Calculated properties

formula, space group, system, functional, remark, result, experiment
AlBN2, #160, (0001) in-plane biaxial strain of +3%, GGA-PBEsol, doubtful, hole effective mass (harmonic mean over directions) 0.742 m_0, -
UPt2, #63, -, r²SCAN, -, mean atomic volume 20 Å³ per atom, volume 18.61 Å³/atom (diffraction)
Hf2NiIr5, P4/mmm, -, r²SCAN, -, crystal density 19.14 g/cm3; ΔE vs. competing phases 0 meV per atom; cohesive energy (E_coh) 7.41 eV/atom; Fermi-level density of states 0.60 per eV per atom, -
perite (PbBiO2Cl), -, temperature: 300, r²SCAN, -, "largest principal value of the r2SCAN BTE lattice thermal conductivity tensor at room temperature 3.72 W/m·K; lattice contribution to the thermal conductivity at room temperature (directional average, single isotope per element, r2SCAN + BTE) 2.68 W/m·K; 4-phonon to total scattering rate ratio for heat-carrying modes (phonon BTE, r2SCAN, 300 K) 11 %; cutoff MFP giving half of the total lattice thermal conductivity at room temperature by the BTE with the r2SCAN meta-GGA 12.1 nm", -
ZnWO2Cl4, #8, -, optB86b-vdW, -, magnetization M 0.0 Bohr magnetons per atom, -
TlCrF4, #123, -, r²SCAN, -, electron effective mass m* 1.13 m_0, -
CsMo2F7, #123, -, r²SCAN, -, "largest local moment 1.62 μ_B; saturation magnetization 0.00 T; lowest energy among non-FM spin configurations, referenced to FM -128 meV per magnetic atom", -
ScNbBO, #59, -, GGA-PBE, -, crystal density 5.97 g/cm3; ΔE vs. competing phases 67 meV per atom; cohesive energy (E_coh) 6.93 eV/atom; Fermi-level density of states 0.32 per eV per atom, -